Computed values

We ran HSE on LuBiO2Se [Cmcm] and found that its computed least direct gap is 2.77 eV.
When TlTaO2I2 [P4/mmm] is calculated with r²SCAN, of the electrons alone, at long wavelengths, the birefringence is 0.268 and the refractive index is 2.620.
When monoclinic CaCrF5 [C2/c] is calculated with GGA-PBE, the density is 3.04 g/cm³, the energy above competing phases is -15 meV/atom and the cohesive energy is 4.90 eV/atom.
In the lab, unstrained SiC (zincblende, F-43m) shows an electron mass of 0.31 m_e. When 3C-SiC ((110)-plane biaxial strain: +3%) is calculated with revPBE+D3, the mean electron mass is 0.30 electron masses.
We ran r²SCAN+rVV10 on monoclinic MgMnI5 [Cm] and found that its net moment is 0.57 μB per atom.
We ran PBE+D3(BJ) on a 2D sheet of monoclinic MoTe2 (N = 2 layers) and found that its cleavage energy is 0.61 J/m².
We ran r²SCAN, from the Fermi surface on trigonal SnSiP [P-3m1] and found that its mean plasma frequency is 4.92 eV.
When tetragonal TiHfCN [P4/mmm] is calculated with r²SCAN, the energy of formation is -1.53 eV per atom.
We ran GGA-PBEsol on cubic Ti3AlB [Pm-3m] and found that its volume is 15.1 Å³ per atom.
When cubic perovskite CsCaF3 [Pm-3m] is calculated with PBE+D3 (remark: doubtful), the volume is 18.9 Å³ per atom.
When GaAlAs2 [P-4m2] (on the lattice of GaAlP2) is calculated with PBE+D3(BJ), the computed smallest direct gap is 1.421 eV.
When SrV2Cl6 [P-31m] is calculated with r²SCAN+U, the largest atomic moment is 2.50 μB, the magnetisation is 0.00 T and the lead of parallel spins over the best other order is -3 meV per magnetic atom.
When rhombohedral Ba2HfPoO6 [R-3] is calculated with r²SCAN, the hole mass in the heaviest direction is 0.55 mₑ, the holes' distance to the next band at their edge is 1.83 eV, the electrons' least distance to the next band, among the states near their edge is 0.17 eV, the holes' least distance to the next band, among the states near their edge is 1.54 eV, the distance from the electrons' edge to the other spin's is 0.00 eV and the distance from the holes' edge to the other spin's is 0.00 eV.
When RuAl2 (Fddd) is measured, the Debye temperature is 520 K (orthorhombic TiSi2 type, ceramic, from elastic constants, ultrasonic pulse echo). When TiSi2-type RuAl2 is calculated with PET-OMAD-S (machine-learned potential), the shear modulus (Hill average) is 96.13 GPa, the Young's modulus (Hill average) is 241.6 GPa, the Poisson's ratio (Hill average) is 0.257, the longitudinal speed of sound in a polycrystal is 6.842 km/s, the transverse speed of sound in a polycrystal is 3.916 km/s and the elastic Debye temperature is 541.5 K.
In the lab, TlBiP2S6 (P21) shows a volume of 23.81 Å³/atom (273 K, diffraction). When monoclinic TlBiP2S6 [P21] is calculated with r²SCAN, the volume is 25.0 Å³ per atom.
When KYO2 [R-3m] is calculated with HSE, the computed smallest direct gap is 5.849 eV.
We ran MACE-MPA-0 (machine-learned potential) on hexagonal AuNiO2 [P63/mmc] (+1.5% strain applied along the [1-100] axis) and found that its energy relative to the unstrained cell is 0.816 meV/atom and its uniaxial stress, positive in tension is 1.449 GPa.
We ran r²SCAN+rVV10 on cubic PbF2 [Fm-3m] and found that its lowest optical phonon at the zone centre (negative if imaginary) is 121.7 cm⁻¹.
We ran GGA-PBEsol on monoclinic Hf3Zr2CN4 [Cm] and found that its density of states within about 0.4 eV of the Fermi level is 0.279 states/eV per atom.
We ran r²SCAN+rVV10 on tetragonal Be3As2 [P42/nmc] and found that its density is 3.99 g/cm³, its energy above competing phases is -28 meV/atom and its cohesive energy is 3.73 eV/atom.
We ran PET-OMAD-S (machine-learned potential) on monoclinic CsRb3Pd2C4 [Cm] and found that its energy of formation is 0.08 eV per atom.
When cubic CsKHfCl6 [P-43m] is calculated with r²SCAN, the density is 3.45 g/cm³, the energy above competing phases is 8 meV/atom and the cohesive energy is 4.04 eV/atom.
When tetragonal Li2AuO2 [I4/mmm] is calculated with r²SCAN, the density is 7.86 g/cm³, the energy above competing phases is 126 meV/atom, the cohesive energy is 3.73 eV/atom and the states at Fermi level is 0.35 per eV per atom.
We ran GGA-PBE on triclinic Zn4SiGe3N8 [P1] and found that its static permittivity is 10.4.
When rhombohedral TaAs2S2 [R3m] is calculated with isotropic Eliashberg theory in PBEsol, the superconducting temperature by isotropic Eliashberg theory is 5.5 K.
We ran r²SCAN on GaSb–AlSb alloy (14% AlSb) doped with Zn to 10^19.8 cm⁻³, grown at 700 °C, anion share 0.9 and a hydrogen partial pressure of 10^−1 bar, with a post-growth anneal at 400 °C and found that its log10 of the holes per cm³ is 19.80, its log10 of the solubility per cm³ is 20.80 and its supersaturation is -0.639 eV.
We ran r²SCAN on orthorhombic NbNi2 [Immm] and found that its bulk modulus is 207 GPa.
We ran r²SCAN on alpha-Zr (pressure: 2 GPa) (remark: without LO-TO splitting) and found that its top optical phonon is 154 cm⁻¹.
Experiment gives CdSiAs2 (I-42d) a formation enthalpy of -74.5 kJ/mol. We ran r²SCAN+rVV10 on orthorhombic CdSiAs2 [Pna21] and found that its energy of formation is -0.18 eV per atom.
Experimentally, unstrained MgO (rock-salt, Fm-3m) has a band gap of 8.0 eV (approximate value). When MgO [Fm-3m] (+1.2% biaxial strain in the (001) plane) is calculated with HSE06@PBE, the computed band gap is 6.27 eV.
We ran r²SCAN on hexagonal Ag3Sn2Sb [P63/mmc] and found that its density is 8.08 g/cm³, its energy above competing phases is 108 meV/atom, its cohesive energy is 2.84 eV/atom and its states at Fermi level is 0.44 per eV per atom.
When triclinic KBa2CoO5 [P-1] is calculated with r²SCAN+U, the net moment is 0.56 μB per atom.